DFT results

[r2SCAN] RbTlPbO2 in P21/c, No. 14: ρ_calc = 7.76 g cm⁻³, energy above the convex hull of competing phases = 33 meV atom⁻¹, cohesive energy (E_coh) = 3.41 eV per atom
[LDA] NaTaSO2 in P4/mmm, No. 123, biaxially strained by -2% in the (110) plane (remark: doubtful): hole eff. mass (directional harmonic avg.) = 0.221 m₀
[PET-MAD-S 1.6 (machine-learned potential)] antifluorite Li2Te, under uniaxial strain of +2.4% in the [111] direction, other dimensions fixed: strain-induced change in total energy = 2.251 meV atom⁻¹, uniaxial stress (tension positive) = 1.250 GPa
[r2SCANh] LiMgMn2Te4 in I-4, No. 82: maximum local magnetic moment = 4.40 μ_B, saturation magnetic polarisation Js = 0.41 T, energetic preference for ferromagnetism over the lowest-lying alternative ordering = 30 meV per magnetic atom
[r2SCAN] TlGeBr3 in R-3: enthalpy of formation = -0.74 eV per atom
[PBE] MnP-type IrSi: unit-cell edge length a = 5.572 Å, b-axis lattice constant = 3.286 Å, c = 6.300 Å, ρ_calc = 12.68 g cm⁻³, ⟨dNN⟩ = 2.425 Å, shortest interatomic distance d_min = 2.425 Å [lab value: a = 5.558, b = 3.211, c = 6.273 Å (diffraction, on the paper's own axes), density 13.1 g/cm³]
[r2SCAN] NbP in P-6m2, No. 187: product of resistivity and electron mean free path in the ab plane = 54.02 10⁻¹⁶ Ω m², ρ0λ along c = 32.88 10⁻¹⁶ Ω m²
[PBEsol] GeSiC2 in P-4m2, +1% biaxial strain in the (100) plane: Hill-averaged shear modulus GH = 164.2 GPa, isotropic Young's modulus in the Voigt–Reuss–Hill (VRH) scheme = 382.5 GPa, strain-induced change in total energy = 3.282 meV atom⁻¹, average in-plane stress (σxx + σyy)/2 (tensile > 0) = 4.928 GPa, Poisson's ratio from the Hill-averaged bulk and shear moduli = 0.165
[PBEsol] ordered Ti0.5Hf0.5C in I41/amd, No. 141: cell volume per atom = 11.1 Å³ per atom
[PBEsol] NiAs-type NiTe in P63/mmc: product of resistivity and electron mean free path in the ab plane = 9.486 10⁻¹⁶ Ω m², ρ0λ along c = 6.220 10⁻¹⁶ Ω m², Poisson's ratio from the Hill-averaged bulk and shear moduli = 0.349, vL (polycrystal) = 4.440 km s⁻¹, polycrystalline shear wave velocity = 2.141 km s⁻¹, θD from elastic constants = 275.0 K
[r2SCAN] Li9MoTc7O32 in Amm2, No. 38: ρ_calc = 3.55 g cm⁻³, energy above the convex hull of competing phases = 18 meV atom⁻¹, cohesive energy (E_coh) = 5.00 eV per atom
[r2SCAN0] LiYF4 in Cmcm: cell volume per atom = 12.0 Å³ per atom [lab value: LiYF4 (I41/a): volume 11.93 Å³/atom (diffraction)]
[PBE+D3(BJ)] rocksalt CdO: cell volume per atom = 13.4 Å³ per atom [lab value: volume 12.95 Å³/atom (diffraction)]
[PBE] CsBaNi4As4 in P4/mmm, No. 123, (001) slab, spin polarization neglected: γ_surf = 0.25 J m⁻²
[r2SCAN+rVV10] TlCdO2Cl in R-3m: net magnetic moment μ = 0.00 μ_B/atom
[HSE06] Tl2PtI2Cl4 in I4/mmm: calculated smallest direct band-gap energy Eg,dir = 1.45 eV